Simulation summary

Experiment gives MoSi2 (I4/mmm) a volume of 13.42 Å³/atom (diffraction). According to HSE06+D3, tetragonal MoSi₂ has a volume per atom of 12.7 Å³/atom.
At the r2SCAN+rVV10 level, La3BiO4Br4 (Pmm2) shows a hull distance of 7 meV atom⁻¹, an atomisation energy per atom of 5.54 eV atom⁻¹, a theoretical density of 6.60 g/cm3 and a spin-orbit-corrected formation energy per atom of -2.784 eV atom⁻¹.
At the SevenNet-0 (machine-learned potential) level, a Te_Si center in SiO₂ (P6₃22, #182) (1 in 12) shows a substitutional energy of 6.89 eV.
At the hybrid DFT (HSE06) level, Ba₆AmO₈ (Fm3̄m, #225) shows a calculated band gap of 2.45 eV.
According to rVV10, Bi₂ZnB₂O₇ (Pba2, #32) has a shear modulus (isotropic average) of 45.1 GPa, an isotropic Young's modulus of 118 GPa, an orientation-averaged Poisson's ratio of 0.307, an elastic stiffness constant C11 of 168 GPa, an elastic stiffness constant C12 of 69.4 GPa and an elastic stiffness constant C13 of 70.5 GPa.
At the r2SCAN+rVV10 level, Ag₇Te₃Se (Cm, #8) shows a magnetic moment per atom of 0.00 μ_B/atom.
According to DFT (PBEsol), D03-ordered Fe₃Al (+3.6% biaxial strain in the (111) plane, other dimensions held) (remark: without LO-TO splitting) has a top zone-centre optical mode of 354 cm^-1.
According to r2SCAN+rVV10, BiNi₂Te₃ (R3̄m, #166) has an interband part of Im ε(ω) at a photon energy of 0.5 eV of 62, an interband part of Im ε(ω) at a photon energy of 0.75 eV of 36, an interband part of Im ε(ω) at a photon energy of 1 eV of 33, an interband part of Im ε(ω) at a photon energy of 1.25 eV of 34, an interband part of Im ε(ω) at a photon energy of 1.5 eV of 21 and an interband part of Im ε(ω) at a photon energy of 2 eV of 16.
According to HSE06+SOC, conduction electrons in La₃YO₆ (Ia3̄, #206) has a Seebeck coefficient at 300 K and a carrier concentration of 1e+18 cm⁻³ of -428 uV/K, a Seebeck coefficient at 300 K and a carrier concentration of 1e+19 cm⁻³ of -236 uV/K, a Seebeck coefficient at 300 K and a carrier concentration of 1e+20 cm⁻³ of -82 uV/K and a Seebeck coefficient at 300 K and a carrier concentration of 1e+21 cm⁻³ of -20 uV/K.
According to r2SCAN+D3(BJ), ordered Cs₁.₅Rb₀.₅Te (P4̄m2, #115) (-1.5% biaxial strain in the (001) plane) has a lowest optical phonon frequency at Γ (imaginary shown as negative) of 36.10 cm^-1, a mean high-frequency relative permittivity of 3.322, a long-wavelength refractive index n_∞ averaged over polarisation directions of 1.823 and a birefringence Δn (n_e − n_o) of 0.008.
At the HSE06+SOC level, conduction electrons in Ca₂Mg₅Si₈O₂₂F₂ (C2/m, #12) shows a Seebeck coefficient at 600 K and a carrier concentration of 1e+18 cm⁻³ of -486 uV/K, a Seebeck coefficient at 600 K and a carrier concentration of 1e+19 cm⁻³ of -291 uV/K and a Seebeck coefficient at 600 K and a carrier concentration of 1e+20 cm⁻³ of -118 uV/K.
According to r2SCAN+rVV10, amorphous Hf73Al27 oxide (remark: a learned potential made the glass; this method failed its lab check; its conductivities tend to be low) has a κ_AF at 300 K of 0.828 W m-1 K-1 and a thermal diffusivity (300 K) of 0.327 mm²/s.